First-principles data

Pb$_{2}$O$_{3}$ [P2$_{1}$/c, monoclinic] / r2SCAN / volume at 300 K: 15.77 Å³/atom / density at 300 K: 9.74 g/cm³ / static bulk modulus: 77 GPa / bulk modulus at 0 K: 75 GPa / bulk modulus at 300 K: 74 GPa / heat capacity at constant pressure at 300 K: 108.0 J/(mol K) [expt.: volume = 15.28 Å³/atom (diffraction), density = 10.05 g/cm³ (298 K), heat capacity = 107.6 J/(mol K) (298 K)]
Ca$_{2}$Mn$_{2}$O$_{5}$ [Cm, monoclinic] / r2SCAN+U / energy above hull: 70 meV/atom / states at Fermi level: 0.06 per eV per atom / unenhanced Sommerfeld coefficient: 1.35 mJ/(mol K²) / density: 4.05 g/cm³